Task: estimate the r²SCAN+rVV10 result for Ni2SbSe2 in P6_3/mmc, hexagonal.
Answer: imaginary part of the dielectric constant due to interband transitions at 3 eV 14 and imaginary part of the dielectric constant due to interband transitions at 5 eV 8.9

Q: What does r²SCAN give for RhPtZn2 in Fm-3m?
A: The electrical resistivity at 300 K is 3.3 micro-ohm cm.

Q: What does RPA@r²SCAN give for KLiZnO2 in P3m1, trigonal?
A: The E_f is -1.73 eV per atom.

Q: What does r²SCAN give for Co4NiGa5 in P4/m, tetragonal?
A: The modulus of rigidity (G) is 83 GPa and the E-modulus is 217 GPa.

Q: What does r²SCAN give for V6Cr5Ni in Immm, orthorhombic?
A: The Drude plasma frequency is 4.17 eV, the root-mean-square Fermi velocity is 3.33 ×10⁵ m/s, the ρλ is 11.2 ×10⁻¹⁶ Ω m², the ħω_p,min is 3.68 eV, the maximum plasma frequency is 4.71 eV and the resistivity–mean free path product along the best axis is 8.91 ×10⁻¹⁶ Ω m².

Task: estimate the r²SCAN result for TaWGe in P-62m, hexagonal.
Answer: avg. Im ε_inter for λ from 800 to 2500 nm 29

Q: What does r²SCAN+rVV10 give for C15H12ClN3O4 in Cc?
A: The electron density-of-states effective mass is 12 mₑ, the Nc at room temperature is 1.1e+21 cm^-3, the energy distance from the lowest conduction band to the next is 0.00 eV, the effective hole mass for density of states calculations is 21 mₑ, the valence band effective density of states Nv at room temperature is 2.5e+21 cm^-3 and the energy spacing of the two uppermost valence bands is 0.00 eV.

Task: estimate the r²SCAN result for Sc2NiSi2 in C2/m, monoclinic.
Answer: magnetisation μ0M 0.093 T and degree of spin polarisation at the Fermi energy 28 %

Task: estimate the rVV10 result for SrPbPI in Pmm2 (on the lattice of SrPbPBr) (remark: doubtful: the gap is so narrow that the bands may be crossed or inverted).
Answer: calculated band gap 0.02 eV

Task: estimate the r²SCAN result for TiAlSi in Cmcm, orthorhombic.
Answer: Re εr at 633 nm wavelength 8.3 and Im(ε) at 633 nm 21

Task: estimate the DFT-LDA result for SnPt3Ge2 in P6/mmm, hexagonal.
Answer: cell volume per atom 18.4 A^3/atom

Task: estimate the r²SCAN result for ScZn2In in Amm2, orthorhombic.
Answer: DOS(EF) 0.35 per eV per atom

Task: estimate the r²SCAN+DMFT at 600 K with a fixed double counting result for ErFeIr in Imma, orthorhombic (remark: 4f levels left out; 4f moments left out).
Answer: share of the density of states projected onto magnetic ions at the poorer gap edge in dynamical mean-field theory (0 if there is no gap or a wide band sets it) 0.00 % and site-averaged persistent magnetic moment μ_Fe in DMFT 1.65 Bohr magnetons

Task: estimate the r²SCAN+rVV10 with HSE06 band edges result for the S vacancy in ordered BaSe0.5S0.5 in R-3m, rhombohedral (remark: further charges may be stable).
Answer: unpaired-spin count for q = +2 0.00, unpaired-spin count for q = +1 1 and unpaired-spin count for q = 0 0.00

Q: What does r²SCAN+rVV10 with HSE06 band edges give for Cl on S's site in InSbS in C2/m (in the growth that favours it most) (remark: further charges may be stable)?
A: The defect formation enthalpy with the Fermi energy at midgap is 0.79 eV.

Q: What does r²SCAN give for the neutral Zr vacancy in half-Heusler ZrRuSb (at the Zr-rich extreme)?
A: The variation of the total magnetic moment is 0.0 Bohr magnetons.

Task: estimate the r²SCAN result for the neutral Ni vacancy in YNi2B2C (yttrium nickel borocarbide) in I4/mmm, tetragonal (at the Ni-rich extreme).
Answer: formation energy before relaxation 2.47 eV and variation of the total magnetic moment 0.0 Bohr magnetons

Task: estimate the GW (G0W0@r²SCAN) result for Ruddlesden-Popper Sr2TiO4 in I4/mmm.
Answer: calculated minimum vertical gap between the valence and conduction bands 4.30 eV, quasiparticle weight at the valence band maximum 0.74, spectral weight of the quasiparticle peak at the CBM 0.76, calculated SOC-corrected band gap 4.01 eV and calculated SOC-corrected minimum direct gap 4.29 eV
As measured, it has a band gap of 3.52 eV (powder, 295 K, diffuse reflectance).

Q: What does r²SCAN give for Sr3Pd4Si2 in C2/m, monoclinic?
A: The hyperbolic bandwidth is 0.86 eV and the avg. Im ε_inter for λ from 800 to 2500 nm is 25.

Q: What does GGA-PBEsol give for TiVB6 in Cm, monoclinic?
A: The lowest optical-branch frequency at the BZ center (negative for an imaginary mode) is 330.4 cm^-1.

Q: What does rev-vdW-DF2 give for HRhS2 in Pmn21 (+1.6% biaxial strain in the (010) plane)?
A: The elastic strain energy is 4.209 meV atom⁻¹ and the average in-plane stress (tensile positive) is 2.629 GPa.

Task: estimate the r²SCAN result for CaMgAg in P-62m, hexagonal.
Answer: unsigned quadrupole coupling constant (QCC) of Mg 2.14 MHz and highest Mg NQR frequency 0.587 MHz

Task: estimate the GGA-PBEsol result for TaMo7 in I4/mmm, tetragonal.
Answer: lowest optical-branch frequency at the BZ center (negative for an imaginary mode) 135.4 cm^-1, ρab (phonon-limited, 300 K) 5.301 micro-ohm cm, e-ph resistivity at room temperature (I ∥ c) 5.750 micro-ohm cm, λe-ph 0.318 and electron mean free path at room temperature 14.81 nm

Task: estimate the r²SCAN result for Ba4CuAsS3 in P63/mmc.
Answer: cell volume per atom 30.4 A^3/atom

Task: estimate the BEEF-vdW result for Cd4S2SeTe in R3m.
Answer: cell volume per atom 30.1 A^3/atom

Task: estimate the r²SCAN result for Hf2TaFe in P4/mmm, tetragonal.
Answer: magnetisation μ0M 0.083 T and degree of spin polarisation at the Fermi energy 5 %

Task: estimate the r²SCAN with HSE06 band edges result for H at an interstitial site in CaSe2O5 (calcium diselenite) in Pbca, orthorhombic (at the chemical potential limit most favorable to the defect).
Answer: defect formation enthalpy with the Fermi energy at midgap 1.36 eV

Q: What does r²SCAN+rVV10 give for amorphous Ga23Sb7Te70 (remark: a learned potential made the glass; this method failed its lab check; its conductivities tend to be low)?
A: The vibrational thermal conductivity at 100 K in the Allen–Feldman model is 0.126 W/m·K, the vibrational thermal conductivity at 150 K in the Allen–Feldman model is 0.131 W/m·K, the vibrational thermal conductivity at 200 K in the Allen–Feldman model is 0.132 W/m·K, the vibrational thermal conductivity at 250 K in the Allen–Feldman model is 0.133 W/m·K, the vibrational thermal conductivity at 400 K in the Allen–Feldman model is 0.134 W/m·K and the vibrational thermal conductivity at 500 K in the Allen–Feldman model is 0.135 W/m·K.

Q: What does r²SCAN+rVV10 give for NaBiCl4 (sodium tetrachlorobismuthate) in C2/c, monoclinic?
A: The calculated minimum vertical gap between the valence and conduction bands is 4.26 eV and the calculated SOC-corrected band gap is 3.18 eV.

Task: estimate the r²SCAN+rVV10 result for a film of tetragonal SnO2 (100) on tetragonal K2PtCl4 (111).
Answer: work of separation W_sep 0.39 J/m^2, minimum interfacial distance 2.69 Å and interface dipole potential step ΔV 0.88 eV

Task: estimate the r²SCAN result for Sc2VCo3 in P6_3/mmc, hexagonal.
Answer: C11 263 GPa, C12 87.3 GPa and C44 33.3 GPa

Task: estimate the HSE result for the Ba vacancy in BaAl2O(BO3)2 in R32, rhombohedral (remark: further charges may be stable).
Answer: (-/2-) thermodynamic transition level above the valence band edge 1.30 eV and (-/2-) thermodynamic transition level below the conduction band edge 5.09 eV